Calculated properties

| Crystal | Symmetry | Theory | K_0 [GPa] | experimental value |
|---|---|---|---|---|
| ordered Mg0.8Zn0.2O | I4/m | GGA-PBEsol | 163 | - |
| ordered Hf0.75Ti0.25SnO3 | Pm | r²SCAN | 124 | - |
| intermetallic Y2Ga3 | Cmcm | r²SCAN | 77 | - |
| actinium hydride (AcH2) | Fm-3m | r²SCAN | 56 | - |
| magnesium zinc palladium oxide (MgZnPdO4) | Imma | r²SCAN | 161 | - |
| intermetallic TaPd3 | Pmmn | r²SCAN | 229 | - |
| indium sulfide (In2S3) | I4_1md | r2SCAN+rVV10 | 22 | In2S3 (I41/amd): bulk modulus 57 GPa (powder, 300 K, synchrotron X-ray diffraction in a diamond anvil cell) |
| BIBO (BiB3O6) | - | rVV10 | 49 | bulk modulus 38 GPa (high-pressure powder XRD) |
| calcium magnesium telluride (Ca3MgTe4) | I4/mmm | r²SCAN | 42 | - |
| Mg3Rh4Si | R-3m | r²SCAN | 158 | - |
| Ti7WN8 | Fm-3m | r²SCAN | 309 | - |
| Sc5Sb4Se | I4/m | r2SCAN+rVV10 | 75 | - |